Computed values

We ran PET-OMAD-S (machine-learned potential) on L12 Pt3Sn (space group Pm-3m) and found that its lowest zone-center optical phonon frequency (negative if imaginary) is 92.06 cm^-1, its isotropically averaged linear thermal expansion coefficient (TEC) at 300 K is 10.94 10⁻⁶/K, its Gruneisen gamma at 300 K is 2.678, its isobaric heat capacity at 300 K is 99.80 J/(mol K) and its entropy at 298.15 K is 173.36 J/(mol K).
When NaAgTe (space group Pnma) (temperature: 600) is calculated with PET-OMAD, anharmonic (SCPH), on a structure that the potential relaxed and DFT didn't, the MLP-based SCPH phonon entropy Sph at 600 K is 188.7 J/(mol K) and the temperature above which the structure is dynamically stable by SCPH with a machine-learning interatomic potential is 0.0 K.
We ran PBEsol, quasi-harmonic to first order, at constant pressure on cubic CaDyH6Re (space group F-43m, No. 216) and found that its molar heat capacity Cp at 300 K using the PBEsol functional is 121.5 J/(mol K).
We ran PBEsol, harmonic on cubic GeHf (space group Fm-3m, No. 225) (element: Ge) and found that its top-to-bottom frequency ratio of the lowest-lying gap in the PBEsol phonon spectrum (1 when there is no gap) is 1.3, its E_ZPE from PBEsol phonons is 29.4 meV/atom, its PBEsol vibrational entropy S_vib at 298 K is 70.2 J/(mol K), its average Ge vibrational frequency (PBEsol) is 200 cm^-1, its germanium mean force constant ⟨F⟩ calculated with PBEsol is 182 N/m and its PBEsol rms displacement of Ge along one axis at 0 K is 0.0369 angstrom.
We ran PBEsol on rock-salt LaAs (space group Fm-3m) and found that its isotropically averaged linear thermal expansion coefficient (TEC) at 300 K is 9.674 10⁻⁶/K, its Gruneisen gamma at 300 K is 1.477, its isobaric heat capacity at 300 K is 48.92 J/(mol K) and its entropy at 298.15 K is 77.62 J/(mol K).
When trigonal potassium hexahydridosilicate (K2SiH6) (space group P-3m1, No. 164) is calculated with PET-MAD, harmonic (on a structure that the potential relaxed and DFT didn't), the MLIP ratio of the top to the bottom of the first phonon gap (1 if gapless) is 1.13, the vibrational zero-point energy calculated with a machine learning force field is 149.2 meV/atom, the vibrational contribution to the entropy at T = 298 K (ML potential) is 118.8 J/(mol K) and the harmonic vibrational heat capacity at T = 298 K using a machine-learning force field (MLFF) is 101.7 J/(mol K).
When orthorhombic LiMnNi2O4 (space group Cmmm, No. 65) is calculated with harmonic phonons (r2SCAN+U, with PBEsol+U's Born charges), the ω_upper/ω_lower of the lowest-lying phonon gap (r2SCAN+U, 1 if none) is 1, the vibrational zero-point energy at the r2SCAN+U level is 63.4 meV/atom, the lattice vibrational entropy at 298 K from r²SCAN+U harmonic phonons is 141.6 J/(mol K) and the CV at 298 K (harmonic, r²SCAN+U) is 157.6 J/(mol K).
We ran a learned potential, quasi-harmonic to first order, at constant pressure, on a structure that the potential relaxed and DFT didn't on hexagonal B4NbSc2Sn2 (space group P-6m2, No. 187) and found that its constant-pressure heat capacity at 300 K from a machine-learning potential is 170.1 J/(mol K).
When cubic CoHoPd6 (space group Fm-3m, No. 225) is calculated with a learned potential, quasi-harmonic to first order, at constant pressure, on a structure that the potential relaxed and DFT didn't, the constant-pressure heat capacity at 300 K from a machine-learning potential is 197.6 J/(mol K).
We ran PET-OMAD-S (machine-learned potential) on cubic ordered Mg0.75Zn0.25O (space group Pm-3m, No. 221) and found that its isotropically averaged linear thermal expansion coefficient (TEC) at 300 K is 12.09 10⁻⁶/K, its Gruneisen gamma at 300 K is 1.803, its isobaric heat capacity at 300 K is 39.66 J/(mol K) and its entropy at 298.15 K is 32.48 J/(mol K).
When cubic Be5Pt (space group F-43m, No. 216) is calculated with LDA, the lowest zone-center optical phonon frequency (negative if imaginary) is 288.4 cm^-1, the isotropically averaged linear thermal expansion coefficient (TEC) at 300 K is 9.348 10⁻⁶/K, the Gruneisen gamma at 300 K is 1.592, the isobaric heat capacity at 300 K is 101.58 J/(mol K) and the entropy at 298.15 K is 81.42 J/(mol K).
When tetragonal AgLaSb2 (space group P4/nmm, No. 129) is calculated with PET-OMAD-S (machine-learned potential), the lowest zone-center optical phonon frequency (negative if imaginary) is 47.86 cm^-1, the isotropically averaged linear thermal expansion coefficient (TEC) at 300 K is 15.34 10⁻⁶/K, the Gruneisen gamma at 300 K is 1.898, the isobaric heat capacity at 300 K is 100.44 J/(mol K) and the entropy at 298.15 K is 186.28 J/(mol K). As measured, AgLaSb2 (P4/nmm) has a linear thermal expansion coefficient of 15 10⁻⁶/K (single crystal, 300 K, capacitive dilatometry of Bud'ko et al.).
We ran PET-OMAD-S (machine-learned potential) on TiNb3C4 (space group Pm-3m) and found that its isotropically averaged linear thermal expansion coefficient (TEC) at 300 K is 7.725 10⁻⁶/K, its Gruneisen gamma at 300 K is 2.165, its isobaric heat capacity at 300 K is 149.36 J/(mol K) and its entropy at 298.15 K is 138.16 J/(mol K).
When hexagonal BeNb3Sn2Ta3 (space group P-62m, No. 189) (element: Sn) is calculated with PBEsol, harmonic, the top-to-bottom frequency ratio of the lowest-lying gap in the PBEsol phonon spectrum (1 when there is no gap) is 2.4, the E_ZPE from PBEsol phonons is 37.0 meV/atom, the PBEsol vibrational entropy S_vib at 298 K is 286.2 J/(mol K), the average Sn vibrational frequency (PBEsol) is 150 cm^-1, the tin mean force constant ⟨F⟩ calculated with PBEsol is 174 N/m and the PBEsol rms displacement of Sn along one axis at 0 K is 0.033 angstrom.
We ran PET-MAD, harmonic, on a structure that the potential relaxed and DFT didn't on Nb4SnB2 (space group I4/mcm) (element: Sn) and found that its MLIP ratio of the top to the bottom of the first phonon gap (1 if gapless) is 1.95, its vibrational zero-point energy calculated with a machine learning force field is 54.6 meV/atom, its vibrational contribution to the entropy at T = 298 K (ML potential) is 175.0 J/(mol K), its Sn phonon band center (MLIP) is 163 cm^-1, its mean force constant of Sn from a machine-learned potential is 223 N/m and its MLIP-predicted per-axis RMS thermal displacement of Sn atoms at 0 K is 0.0338 angstrom.
When cubic CaCeHg2 (space group Fm-3m, No. 225) is calculated with PBEsol, quasi-harmonic to first order, at constant pressure, the molar heat capacity Cp at 300 K using the PBEsol functional is 106.0 J/(mol K).
When diamond-cubic germanium (Ge) (space group Fd-3m, No. 227) is calculated with PBEsol, the isotropically averaged linear thermal expansion coefficient (TEC) at 300 K is 6.012 10⁻⁶/K, the Gruneisen gamma at 300 K is 0.722, the isobaric heat capacity at 300 K is 23.23 J/(mol K) and the entropy at 298.15 K is 32.52 J/(mol K). In experiments on it, the linear thermal expansion coefficient is 5.7 10⁻⁶/K (diamond cubic, 298 K), the Grüneisen parameter is 0.72 (at normal volume (V/V0 = 1)), the heat capacity is 23.2 J/(mol K) (diamond, 300 K) and the standard entropy is 31.1 J/(mol K) (cubic, 298 K).
When NbW3 (space group Fm-3m) is calculated with PBEsol, the isotropically averaged linear thermal expansion coefficient (TEC) at 300 K is 4.500 10⁻⁶/K, the Gruneisen gamma at 300 K is 1.595, the isobaric heat capacity at 300 K is 95.48 J/(mol K) and the entropy at 298.15 K is 125.20 J/(mol K).
We ran r2SCAN, harmonic on RaCO3 (space group P63mc) and found that its ratio of upper to lower edge energy of the lowest-energy phonon gap with the r2SCAN meta-GGA (taken as 1 if gapless) is 1.08, its DFT-r2SCAN zero point energy is 92.2 meV/atom, its entropy of lattice vibrations at 298 K at the r2SCAN level is 119.0 J/(mol K) and its isochoric heat capacity at 298 K from r2SCAN harmonic lattice dynamics is 83.0 J/(mol K).
When BaTa2O6 (space group Pbam) is calculated with PBEsol, quasi-harmonic to first order, at constant pressure, with the electrons' part, if any, the molar heat capacity Cp at 300 K using the PBEsol functional is 176.4 J/(mol K).
We ran r2SCAN, harmonic on orthorhombic B2NiW (space group Pnma, No. 62) (element: Ni) and found that its ratio of upper to lower edge energy of the lowest-energy phonon gap with the r2SCAN meta-GGA (taken as 1 if gapless) is 1.13, its DFT-r2SCAN zero point energy is 74.1 meV/atom, its entropy of lattice vibrations at 298 K at the r2SCAN level is 72.0 J/(mol K), its centroid of the Ni-projected phonon DOS calculated with r2SCAN is 255 cm^-1, its nickel mean force constant ⟨F⟩ calculated with r2SCAN is 257 N/m and its single-axis r.m.s. atomic displacement √⟨u²⟩ of Ni at T = 0 K (r2SCAN meta-GGA) is 0.0356 angstrom.
When tetragonal ordered Ba0.5Sr0.5Te (space group P4/mmm, No. 123) is calculated with PET-OMAD-S (machine-learned potential), the isotropically averaged linear thermal expansion coefficient (TEC) at 300 K is 15.12 10⁻⁶/K, the Gruneisen gamma at 300 K is 1.390, the isobaric heat capacity at 300 K is 50.06 J/(mol K) and the entropy at 298.15 K is 97.84 J/(mol K).
We ran PBEsol on tetragonal LiRbSe (space group P4/nmm, No. 129) and found that its entropy at 298.15 K is 113.22 J/(mol K).
When tetragonal sodium azide (NaN3) (space group I4/mcm, No. 140) (element: Na) is calculated with PBEsol, harmonic, at constant volume, the PBEsol harmonic phonon heat capacity CV at 298 K is 72.0 J/(mol K). Measurements on NaN3 (R-3m) find a heat capacity of 19.1 cal/(mol K) (273 to 373 K, mean over the temperature range).